Gallium
Ionization potential: 6.00 eV

Scandium
Ionization potential: 6.56 eV

Gadolinium
Ionization potential: 6.15 eV

Astatine
Ionization potential: 9.32 eV

Radium
Ionization potential: 5.28 eV

Promethium
Ionization potential: 5.58 eV

Polonium
Ionization potential: 8.42 eV

Tungsten
Ionization potential: 7.86 eV

Samarium
Ionization potential: 5.64 eV

Thallium
Ionization potential: 6.11 eV